compound, source, conventional cell volume [Å³]
"CdH9C4N3O6 (R-3c, hexagonal axes, 138 atoms per cell, 300 K, diffraction)", measured, 1440
"Na2LiFeSi6O15 (Cmce, Z = 8, diffraction)", measured, 2440